Computed values

We ran DFT (PBEsol) on the barium strontium silicide BaSrSi4 (No. 20) and found that its volume per atom is 23.7 Å^3/atom.
We ran strained cells' stresses (r2SCAN+rVV10) on Bi2 O1 S2 (No. 129) and found that its P-wave modulus M as provided to AMSET is 113 GPa.
We ran r2SCAN+rVV10 on Ba2SrSnN (P4/mmm) and found that its shear modulus μ is 24.0 GPa, its E is 60.2 GPa, its negative ratio of transverse to axial strain is 0.25, its crystallographic density Dx is 5.20 g/cm^3, its bulk modulus B is 40.3 GPa and its A^U is 0.07.
We ran r2SCAN+rVV10 on C6H3ClN2O4 (No. 14) and found that its E_hull is 640 meV per atom, its E_coh is 4.81 eV/atom and its crystallographic density Dx is 1.78 g/cm^3.
We ran r2SCAN meta-GGA on intermetallic La4CoRu (No. 14) and found that its mean atoms-in-molecules (AIM) basin volume for La is 30.7 Å3, its mean atoms-in-molecules (AIM) basin volume for Co is 28.8 Å3 and its mean atoms-in-molecules (AIM) basin volume for Ru is 34.9 Å3.
We ran HSE06 hybrid DFT on O6 Pb1 S1 Sr1 (No. 149) (remark: doubtful: it includes the strain energy of another functional's geometry) and found that its formation enthalpy is -1.29 eV/atom.
We ran HSE06 + spin-orbit coupling on conduction electrons in Ag2 Mg1 S1 Se3 Si1 (No. 8) and found that its maximum power factor divided by relaxation time at 300 K is 1.8 ×10¹⁰ W/(m K² s), its maximum power factor divided by relaxation time at 600 K is 4.9 ×10¹⁰ W/(m K² s) and its maximum power factor divided by relaxation time at 900 K is 8.7 ×10¹⁰ W/(m K² s).
When the thallium nickel selenide TlNi2Se2 (No. 139) is calculated with r2SCAN meta-GGA, the band center ε_4p − EF of occupied Se states is -4.18 eV.
When intermetallic Fe5Ir4 (No. 139) is calculated with time-dependent r2SCAN, the main peak position of the TDDFT energy-loss function is 29.2 eV.
When the (103) surface of BaPd2Ge2 (I4/mmm) is calculated with DFT (PBEsol), the specific surface energy is 0.68 J/m^2.
We ran r2SCAN+SOC on As2 Ca1 O8 Pt1 (No. 12) (under biaxial strain of +1% in the (001) plane) and found that its volume per atom is 13.1 Å^3/atom.
We ran DFT (PBEsol) on HfZr2TiO8 (Pm) (+3% biaxial strain in the (001) plane) and found that its lowest q = 0 optical phonon frequency ν_opt (minus sign if imaginary) is -156.3 cm⁻¹, its direction-averaged optical dielectric constant is 3.414 and its polarization-averaged long-wavelength refractive index is 1.848.
Experiment gives Rh (Fm-3m) a volume of 13.75 Å³/atom (diffraction). We ran r2SCAN meta-GGA on face-centered cubic Rh and found that its volume per atom is 13.7 Å^3/atom.
We ran r2SCAN + spin-orbit coupling on the thallium bismuth vanadium iodide TlBiVI6 (No. 149) and found that its orbital moment per V atom for M ∥ [0 −0.03 1] is 0.002 μ_B, its orbital moment per I atom for M ∥ [0 −0.03 1] is 0.003 μ_B, its orbital magnetic moment of vanadium with spins along [210] is 0.004 μ_B and its orbital magnetic moment of iodine with spins along [210] is 0.002 μ_B.
We ran r2SCAN meta-GGA on the titanium niobium vanadium boride TiNb2V2B6 (No. 65) and found that its occupation n_3d per Ti atom is 2.9, its band center ε_3d − EF of occupied Ti states is -3.16 eV, its occupation n_4d per Nb atom is 4.1, its band center ε_4d − EF of occupied Nb states is -3.25 eV, its occupation n_3d per V atom is 3.8 and its band center ε_3d − EF of occupied V states is -2.36 eV.
When titanite-type CaGe2O5 (No. 15) is calculated with MVS, the electron band mass is 0.36 mₑ.
In experiments on Cs2AgBiBr6 (Fm-3m), the highest zone-centre phonon is 175 cm⁻¹ (single crystal, Raman spectroscopy at 532 nm). When cubic Cs2AgBiBr6 is calculated with r2SCAN0 (remark: without LO-TO splitting), the highest-frequency Γ mode without LO–TO splitting is 181 cm⁻¹.
When ZnGaON (P1) is calculated with r2SCAN meta-GGA, the occupation n_2p per O atom is 5.2, the band center ε_2p − EF of occupied O states is -5.46 eV, the occupation n_2p per N atom is 4.5 and the band center ε_2p − EF of occupied N states is -3.85 eV.
When the barium gallium oxide Ba2Ga2O5 (No. 74) is calculated with r2SCAN meta-GGA, the dNN(Ga–O) is 1.83 Å and the dNN(Ba–O) is 2.61 Å.
When Na2SrThSe4 (P2/m) is calculated with r2SCAN+rVV10, the mh* at 2° from [101] is 0.78 mₑ, the mh* along b is 2.7 mₑ and the mh* along [10−1] is 6.1 mₑ.
When Cs3(B12H12)Br (R-3m) is calculated with r2SCAN meta-GGA, the electric field gradient (EFG) Vzz at cesium nuclei is -5.49 ×10²¹ V/m², the η of the EFG at Cs is 0.16, the abs(CQ) for Cs is 0.455 MHz, the highest NQR transition frequency for Cs is 0.097 MHz, the electric field gradient (EFG) Vzz at bromine nuclei is -0.77 ×10²¹ V/m² and the η of the EFG at Br is 0.00.
When hexagonal SrAl2O4 (No. 173) is calculated with r2SCAN meta-GGA, the electron Fröhlich coupling constant is 3.23, the electron-polaron binding energy Eb is 157 meV, the polaron effective mass m*p (electron) is 0.86 mₑ, the hole Fröhlich coupling constant is 9.41 and the effective LO phonon energy ħω_LO is 46 meV.
We ran r2SCAN meta-GGA on intermetallic Pt13In9 (No. 12) and found that its DOS(EF) (with SOC) is 0.32 per eV per atom.
We ran r2SCAN+rVV10 with HSE06 band edges on a Cu antisite on the Ga site in chalcopyrite CuGaTe2 (under the most favorable growth conditions for the defect) (remark: further charges may be stable) and found that its defect formation energy at mid-gap is -0.15 eV.
We ran r2SCAN with HSE06 band edges on a Zn vacancy defect in α-ZnP2 (No. 96) (under the most favorable growth conditions for the defect) (remark: further charges may be stable) and found that its formation energy (charge +2, Fermi level at VBM) is 3.26 eV, its formation energy (charge -1, Fermi level at VBM) is 3.14 eV and its formation energy (charge -2, Fermi level at VBM) is 4.17 eV.
When S incorporated on the F sublattice in C17H10AgF5N4O2 (No. 2) (Wyckoff site 2i, x = 0.39, y = 0.67, z = 0.2) is calculated with r2SCAN+rVV10 with HSE06 band edges, the donor level (+1/0) above Ev is 0.24 eV, the donor level (+1/0) below Ec is 2.58 eV, the acceptor level (0/-1) above Ev is 1.76 eV and the acceptor level (0/-1) below Ec is 1.06 eV.
We ran r2SCAN meta-GGA on intermetallic Ca5In4Ga (No. 123) and found that its bulk modulus B0 is 38 GPa.
We ran r2SCAN with HSE06's shift on amorphous Si51P26Li23 oxide (remark: a learned potential made the glass) and found that its theoretical E_Tauc is 7.306 eV and its n (λ = 633 nm) is 1.495.
We ran HSE06 + spin-orbit coupling on electrons in Y2Ge2O7 (C2/m) and found that its thermoelectric power (TEP) at 600 K with doping of 1e+18 per cubic centimetre is -481 μV/K, its thermoelectric power (TEP) at 600 K with doping of 1e+19 per cubic centimetre is -286 μV/K and its thermoelectric power (TEP) at 600 K with doping of 1e+20 per cubic centimetre is -115 μV/K.
When C9H14Cl2OTi (No. 4) is calculated with r2SCAN+rVV10 shifted to the HSE06 gap, the lowest photon energy with direct absorption coefficient α_dir ≥ 1 μm⁻¹ is 3.99 eV, the theoretical excess of the optical onset over the energy gap is 0.06 eV, the lowest photon energy with direct absorption coefficient α_dir ≥ 10 μm⁻¹ is 4.72 eV, the α at 589 nm (direct transitions only) is 0.00 per μm and the η_max of an ideal 0.5 μm thick solar cell (direct transitions only) is 0.0 %.
When amorphous Sn31In30Ga22W17 oxide is calculated with r2SCAN+rVV10 (remark: a learned potential made the glass), the specific heat capacity in the harmonic approximation at 500 K is 0.434 kJ/(kg K) and the specific heat capacity in the harmonic approximation at 600 K is 0.449 kJ/(kg K).
When the cerium iridium copper silicide Ce3Ir2Cu2Si4 (No. 71) is calculated with r2SCAN meta-GGA, the ρ × λ (worst axis) is 60.7 ×10⁻¹⁶ Ω m².